r²SCAN gives a neutral lanthanum vacancy (V_La) in La2W2O9 in P-1 (under La-rich conditions, 2i site with fractional coordinates 0.34, 0.85, 0.74) a unrelaxed formation energy of 16.57 eV and a change of net moment of 1 μB.

r2SCAN + spin-orbit coupling predicts that electron carriers in BaSbF5 in Pbcm has a Seebeck coefficient at 300 K (doping 1e+18 per cm³) of -470 μV/K, a Seebeck coefficient at 300 K (doping 1e+19 per cm³) of -277 μV/K, a Seebeck coefficient at 300 K (doping 1e+20 per cm³) of -133 μV/K and a Seebeck coefficient at 300 K (doping 1e+21 per cm³) of -51 μV/K.

r²SCAN gives the (110) surface plane of zincblende zinc sulfide in F-43m (top layer ZnS, then ZnS, from the bulk band edges) a surface ionization energy of 6.31 eV. Experimentally, it has a surface ionisation energy of 7.5 eV ((110) face, photoemission).

r2SCAN+U predicts that Na2Co(AsO4)(CO3) in P21/m has a hole mass (along b) of 2.1 m_e and a hole mass (along a) of 14 m_e.